We ran GGA-PBEsol on K₄SeSO₆ (P3m1) (-2% isotropic strain within the (0001) plane) and found that its volume is 18.0 Å3/atom.

We ran r²SCAN on RhCa₂BaO₅ (Immm) and found that its convex hull distance ΔE_hull is 17 meV per atom, its energy of cohesion is 5.32 eV atom⁻¹ and its density is 5.37 g/cc.

When FeMnNb₂ (Fm-3m) is calculated with r²SCAN, the intraband plasma frequency is 4.00 eV, the square root of the mean-square Fermi velocity is 3.74 ×10⁵ m/s and the λ × ρ_0 is 13.0 ×10⁻¹⁶ Ω m².

We ran r²SCAN on InZnON (Pmc2₁) (absolute temperature 300 K) and found that its phonon frequency below which 50% of the heat is carried is 51 1/cm and its phonon frequency below which 90% of the heat is carried is 130 1/cm.

When Hf3MoAl8 (R3m) is calculated with r²SCAN, the D(E_F) with spin-orbit interaction is 0.39 per eV per atom.

We ran r²SCAN on Al₅Pt₂Ba (Immm) and found that its Im ε_inter at ħω = 3 eV is 11 and its Im ε_inter at ħω = 5 eV is 6.8.

We ran r²SCAN on Al₄Ga₃ (Immm) and found that its Ga 4s electron count per atom (filled states) is 1.2, its occupied Ga 4s band center relative to the Fermi level is -5.68 eV, its Ga 4p electron count per atom (filled states) is 2.0, its occupied Ga 4p band center relative to the Fermi level is -4.54 eV, its Al 3p electron count per atom (filled states) is 1.9 and its occupied Al 3p band center relative to the Fermi level is -4.79 eV.

When BaKB₅O₉ (P2₁/c) is calculated with HSE06+D3, the ΔE_f is -2.70 eV atom⁻¹.

When a (100) slab of SnSrS₂ (P2₁/m) (4.2 Å slab) is calculated with GGA-PBEsol, the surface energy per unit area is 0.46 J m-2.

When the V_Si defect in Ga₂ZnSiAs₄ (I-42m) (in the growth environment that most promotes this defect) is calculated with r²SCAN with HSE06 band edges, the defect formation energy of the -4 charge state for E_F at the valence band edge is 7.02 eV.

We ran r²SCAN+rVV10 on RbLuO₂(0001) [R-3m]/YPO₄(110) [I4₁/amd], fit 2 and found that its work of separation per unit area is 0.229 J m-2, its minimum distance across the interface d_min is 3.07 Å and its interfacial dipole is -1.21 eV.

When Ga₃Au₆La₂ (R-3c) is calculated with r²SCAN, the nearest-neighbour bond length d(Au–Ga) is 2.58 Å and the nearest-neighbour bond length d(La–Au) is 3.23 Å.

When PdBaSb (P6₃/mmc) is calculated with r²SCAN+rVV10, the shear modulus μ is 22.5 GPa, the Young's modulus E is 59.7 GPa, the Poisson's ratio is 0.33, the density is 6.81 g/cc, the modulus of hydrostatic compression is 55.2 GPa and the universal elastic anisotropy (A_U) is 0.59.

When NiAs-type SnIr is calculated with HISS, the minimum optical phonon frequency ω_min at the Γ point (imaginary modes negative) is 110.9 1/cm.

When a MoₓW₁₋ₓSe₂ (x = 0.5)/SnS heterobilayer is calculated with r²SCAN+rVV10 with HSE06 band edges, the electron barrier from SnS into Mo₀.₅W₀.₅Se₂ is -0.690 eV.

We ran r²SCAN on Ga₂CoMn (P4/mmm) and found that its K_0 is 117 GPa.

When the V_S defect in In₄Bi₃S₁₀ (P-1) (2i position, fractional coordinates 0.37, 0.52, 0.9) is calculated with r²SCAN with HSE06 band edges (remark: further charges may be stable), the E_ZPL (hole capture, initial charge +3) is 0.82 eV, the lattice reorganization energy λ (h⁺ capture, initial q = +3) is 0.88 eV, the average vibrational quantum for hole capture by a center of charge +3 is 12 meV, the lower bound on the Huang–Rhys factor S for hole capture in charge state +3 is 73.0 and the classical activation energy for non-radiative capture of a hole by the defect with charge +3 is 0.00 eV.

We ran r²SCAN on Ba3Zn2 (P4/mbm) and found that its nearest-neighbour spacing d(Zn–Zn) is 2.52 Å and its nearest-neighbour bond length d(Ba–Zn) is 3.46 Å.

We ran GGA-PBEsol on Cu₂GeTe₃ (Immm) and found that its volume is 21.3 Å3/atom.

We ran r²SCAN on BaGa4Sb2O12 (I4/m) and found that its wavenumber ν̃ of the most intense IR line is 415 1/cm, its maximum IR mode intensity is 1932 km/mol, its total IR intensity is 12842 km/mol and its highest infrared-active longitudinal optical mode frequency is 786 1/cm.

We ran r²SCAN on Ba2NiRuGa6 (R-3m) and found that its electric field gradient V_zz at Ba is -6.60 ×10²¹ V/m², its η_Q(Ba) is 0.00, its Ba quadrupolar coupling magnitude is 37.7 MHz, its maximum barium nuclear quadrupole resonance (NQR) frequency is 18.8 MHz, its electric field gradient V_zz at Ni is 2.16 ×10²¹ V/m² and its η_Q(Ni) is 0.00.

When In₂AuSrGe (I4mm) (uniaxial strain ∥ [110]: +0.5%) is calculated with PET-OMat-S (machine-learned potential), the minimum optical phonon frequency ω_min at the Γ point (imaginary modes negative) is 49.08 1/cm.

When chalcopyrite ZnGeAs₂ (uniaxial strain ∥ [100]: -1%) is calculated with GGA-PBEsol (remark: without LO-TO splitting), the highest Γ-point phonon frequency is 269 1/cm. Experiment gives unstrained ZnGeAs2 (I-42d) a highest zone-centre phonon of 276 cm⁻¹ (room-temperature micro-Raman).

When NaZn2GaBr6 (C2/c) is calculated with r²SCAN+rVV10, the Zn quadrupolar coupling magnitude is 7.48 MHz, the maximum zinc nuclear quadrupole resonance (NQR) frequency is 2.00 MHz, the electric field gradient V_zz at Ga is 0.90 ×10²¹ V/m², the η_Q(Ga) is 0.78, the Ga quadrupolar coupling magnitude is 3.73 MHz and the maximum gallium nuclear quadrupole resonance (NQR) frequency is 2.04 MHz.